Simulation summary

With r²SCAN, we obtain for orthorhombic TaRh5 (space group Cmmm) a nearest neighbours (Ta–Rh) of 2.68 Å and a nearest neighbours (Rh–Rh) of 2.69 Å.

Measurements on CaO (Fm-3m) find a highest zone-centre phonon of 295 cm⁻¹ (infrared dielectric response). With r²SCAN, we obtain for hexagonal CaO (space group P63mc) (remark: without LO-TO splitting) a highest zone-center phonon of 527 cm-1.

With HSE, we obtain for the complex formed by substitutional sulfur and substitutional tellurium in Si a transition level above valence band (+2/+1) of 0.81 eV, a transition level below conduction band (+2/+1) of 0.33 eV, a transition level above valence band (+1/0) of 1.04 eV and a transition level below conduction band (+1/0) of 0.11 eV.

Calculations on Ca3Rh2As4 (space group C2/m) with r²SCAN yield a volume of 21 Å³/atom.

Calculations on a vacant zinc site in trigonal ZnS (space group P3m1) (1b site (1/3, 2/3, 0.13)) with HSE yield a transition level above valence band (+2/-1) of 0.55 eV, a transition level below conduction band (+2/-1) of 2.83 eV, a transition level above valence band (-1/-2) of 1.06 eV and a transition level below conduction band (-1/-2) of 2.32 eV.

With GGA-PBEsol, we obtain for a slab cut parallel to the (110) plane of SnAu (thickness ~15 Å, Al replacing the outermost Sn atoms) (remark: doubtful) a work function of 4.7 eV.

With r²SCAN, we obtain for BaAg2SnS2Se2 (space group C2) (+2% biaxial strain in the (001) plane, other dimensions held) a lowest optical phonon at the zone centre (negative if imaginary) of 35.40 cm⁻¹.

Calculations on Cm2SiAt2 (space group P-3m1) with r2SCAN+rVV10 yield a spin polarisation of current of 100 %.

With r2SCAN+U with the gap of HSE06, with independent particles, we obtain for LiCu3Hf2O6 (space group C2/m) a film's extinction coefficient k at 193 nm of 0.94 and a film's refractive index n at 193 nm of 1.94.

Calculations on monoclinic C34H20 (space group C2) with r2SCAN+rVV10 yield an electron mass (at 9° from [10−1]) of 3.9 m_e and an electron mass (at 19° from [101]) of 6.3 m_e.

Calculations on trigonal In3AlAs2Sb2 (space group P3m1) with r²SCAN yield a volume of 30 Å³/atom.

When NaBO2 (R-3c) is measured, a = 11.93, c = 6.46 Å. With MS2, we obtain for rhombohedral NaBO2 (space group R-3c) a lattice constant a of 11.840 Å and a lattice constant c of 6.361 Å.

Calculations on monoclinic Hf4CoNiP2 (space group Pm) with r²SCAN yield a quadrupole coupling size (Ni) of 10.8 MHz and a highest NQR line (Ni) of 5.93 MHz.

Calculations on monoclinic C3H6ClNO (space group P21/c) with r2SCAN+rVV10 yield a nearest neighbours (H–N) of 1.02 Å, a nearest neighbours (C–H) of 1.09 Å, a nearest neighbours (C–O) of 1.25 Å and a nearest neighbours (C–Cl) of 1.81 Å.

Calculations on tetragonal Sr6GaAl (space group I4/mmm) with r²SCAN yield a nearest neighbours (Sr–Al) of 3.41 Å, a nearest neighbours (Sr–Ga) of 3.41 Å and a nearest neighbours (Sr–Sr) of 3.73 Å.

Calculations on Mn2NiCuN (space group P4/mmm) with r²SCAN yield a volume of 11 Å³/atom.

With r²SCAN, we obtain for interstitial C in Ti3NbC (space group C2/m) a binding energy of one added C atom of 1.80 eV, a volume that one added C atom takes up of 6.2 Å³ and a change of the cell's net moment with one C atom added of 0.00 μB.

With r²SCAN, we obtain for tetragonal CaGdON (space group P4/mmm) an electron density of states mass of 0.12 m_e, an effective density of conduction states at 300 K of 1e+18 per cm³, a distance to the next conduction band of its spin of 2.73 eV, a distance to the conduction bottom of the other spin of 0.66 eV, a hole mass of 0.21 m_e and a hole density of states mass of 0.40 m_e.

Calculations on orthorhombic Sr3CuAg2 (space group Pnma) with r²SCAN yield a formation energy of -0.2 eV/atom.

With r²SCAN, we obtain for monoclinic HfS2 (space group P21/m) a field gradient Vzz (Hf) of -11.0 ×10²¹ V/m², a field gradient's asymmetry (Hf) of 0.51, a quadrupole coupling size (Hf) of 896 MHz and a highest NQR line (Hf) of 187 MHz.

Calculations on hexagonal Ca3GaN3 (space group P63/m) with r2SCAN shifted to the HSE06 gap yield a refractive index at 589 nm (across c) of 2.78 and a refractive index at 589 nm (along c) of 2.28.

With r²SCAN, we obtain for amorphous Hf0.58Al0.42OxNy (N/(N+O) = 0.39) (remark: a learned potential made the glass) a static dielectric constant of 18.885.

With r²SCAN, we obtain for monoclinic In2PSb (space group Cm) a lowest optical phonon at the zone centre (negative if imaginary) of 37.09 cm⁻¹.

With r2SCAN, harmonic, we obtain for Zr2Ag5B2 (space group P-3m1) (element: Ag) a root-mean-square displacement of Ag along one axis at 298 K by r2SCAN of 0.124 Å.